Calculated properties

Task: estimate the DFT-r2SCAN result for TiPdAuAl in F-43m, #216.
Answer: calculated band gap 0.00 eV

As measured, Cr on SiC has a Schottky barrier for electrons of 1.2 eV (300 K, n-type; average where reported values spread).
Q: What does r2SCAN+rVV10 with HSE06 band edges give for Cr(110) on SiC(11−20) (4H structure)?
A: The electron Schottky barrier is 1.37 eV.

Task: estimate the r2SCAN+rVV10 result for RbNiSnS3 in P21/m.
Answer: magnetic moment 0.00 Bohr magnetons per atom

Q: What does DFT-r2SCAN give for Li3SrP2 in C2/m, #12?
A: The Bader volume averaged over Li sites is 3.7 Å^3, the Bader volume averaged over Sr sites is 19.7 Å^3 and the Bader volume averaged over P sites is 39.5 Å^3.

Task: estimate the r2SCAN+rVV10 result for MnRh3Sb4 in Pmc2_1, #26 (remark: the magnetic order is undecided).
Answer: site magnetic moment (max.) 3.79 Bohr magnetons, saturation magnetisation μ_0M_s 0.28 T, absolute DOS spin polarization at E_F 10 % and energy change from FM to the most stable non-FM ordering 0.0 meV per magnetic atom

In the lab, Ca3Fe2Si3O12 (Ia-3d) shows a Debye temperature of 721 K (from elastic constants, measured elastic constants).
Task: estimate the r2SCAN+U result for andradite (Ca3Fe2Si3O12).
Answer: highest phonon frequency ω_max 993 cm⁻¹, mean vibrational frequency 440 cm⁻¹, Θ_D from the first moment of the phonon DOS 845 K, width of the widest forbidden frequency range between phonon bands 192 cm⁻¹, zero-point energy 81.9 meV per atom and constant-volume specific heat capacity at 298 K 0.680 J/(g K)

Task: estimate the r2SCAN + SOC result for electron carriers in BaGe2O5 in Cmce, #64.
Answer: maximum PF/τ at room temperature 2.4 ×10¹⁰ W/(m K² s), maximum PF/τ at 600 K 7.1 ×10¹⁰ W/(m K² s) and maximum PF/τ at 900 K 12 ×10¹⁰ W/(m K² s)

Task: estimate the DFT-r2SCAN result for V5NiRh6 in Immm.
Answer: shear modulus of elasticity 108 GPa, E 282 GPa, Poisson ratio (ν) 0.30, mass per unit volume 9.75 g/cm^3, bulk modulus 240 GPa and universal anisotropy 0.90

Q: What does DFT-r2SCAN give for Zn2HfO4 in C2/m, #12 (T = 600 K)?
A: The median phonon mean free path for heat conduction is 29 nm, the median velocity of the phonons responsible for heat conduction is 2.7 km s⁻¹ and the κ-weighted median phonon relaxation time is 10 ps.

Q: What does DFT-r2SCAN give for CuAgP4 in P-1, #2?
A: The mass per unit volume is 4.70 g/cm^3, the energy above the convex hull of competing phases is 20 meV per atom and the cohesive energy (E_coh) is 3.49 eV per atom.

Q: What does DFT-r2SCAN give for SrMgAg2 in Pna21?
A: The shear modulus of elasticity is 15 GPa and the E is 41 GPa.

Task: estimate the DFT-HSE06 result for MgHgCd2Te4 in R3m, #160 (in the MgHgZn2Te4 lattice).
Answer: m_e* 0.10 m0

Q: What does DFT-r2SCAN give for SrNi12Si6 in R-3m, #166?
A: The resistivity × MFP, worst axis is 19.3 ×10⁻¹⁶ Ω m².

Q: What does DFT-r2SCAN give for Ta2V2Mo3 in C2/m (remark: metallic, and in good metals electrons carry most of the heat)?
A: The Pugh's ratio B/G is 3.42, the longitudinal wave speed c_L is 5.25 km s⁻¹, the transverse speed of sound is 2.41 km s⁻¹, the mean sound speed is 2.71 km s⁻¹, the characteristic Debye temperature Θ is 324 K and the κ_min is 0.90 W m⁻¹ K⁻¹.

Task: estimate the DFT-r2SCAN result for the (011) surface of Sc3HfCo4 in Pmmm, #47 (terminated by ScCo over ScCo and HfCo).
Answer: WF 3.44 eV

Task: estimate the DFT-r2SCAN result for CsOsRhP2 in I-4m2, #119.
Answer: volume-specific absorption cross-section σ_abs/V of a small sphere in H₂O (400–700 nm) 13 μm²/μm³ and volume-specific absorption cross-section σ_abs/V of a small sphere in H₂O (700–1350 nm) 2.9 μm²/μm³